Values from experiment

Experiments find that Te4Pd9 (P21/c, 52 atoms per cell, diffraction) has a volume of the unit cell of 918 Å³.
Experiments find that BaAg5 (P6/mmm, 6 atoms per cell, diffraction) has a volume of the unit cell of 132 Å³.
Experiment gives YbH4I3O11 (P-1, Z = 2, diffraction) a volume of the unit cell of 481 Å³.
Experiments find that Cs2CoCl4 (orthorhombic Pnma, Pnma, Z = 4, single crystal, 0.3 K, neutron diffraction) has a volume of the unit cell of 899 Å³.